DFT results

CrF2 (P21/c) / DFT-PBE / lattice constant a: 3.736 Å / length of lattice vector b: 4.702 Å / c-axis length: 5.515 Å / beta: 120.14 degrees; vs measured: a = 3.513, b = 4.713, c = 5.565 Å (293 K, powder XRD, on the paper's own axes)
Se (selenium) (R-3m), at a pressure of 2 GPa / r2SCAN+D3(BJ) / lattice constant a: 3.347 Å / c-axis length: 15.10 Å / calculated density: 5.371 g/cm3 / mean NN distance: 2.152 Å / shortest Se–X distance (X in the first shell): 2.152 Å / maximum first-shell Se–neighbour separation r<sub>max</sub>: 2.152 Å; vs measured: Se (phase not stated) at ambient pressure: density 4.81 g/cm³ (printed as specific gravity)
NiAs-type TiSe (P63/mmc), Ru substituting for Ti, 1 in 18 / DFT (r2SCAN) / lattice constant a: 3.482 Å / c-axis length: 6.594 Å / average distance from the dopant site to its 6 nearest neighbors: 2.561 Å / ΔV<sub>atom</sub>/V<sub>atom</sub>: 0.922 %
InGa<sub>2</sub>B<sub>2</sub>As<sub>5</sub> (R3m), at a pressure of 6 GPa / DFT (r2SCAN) / lattice constant a: 3.728 Å / c-axis length: 47.01 Å / calculated density: 5.727 g/cm3 / mean NN distance: 2.211 Å / shortest In–X distance (X in the first shell): 2.479 Å / maximum first-shell In–neighbour separation r<sub>max</sub>: 2.535 Å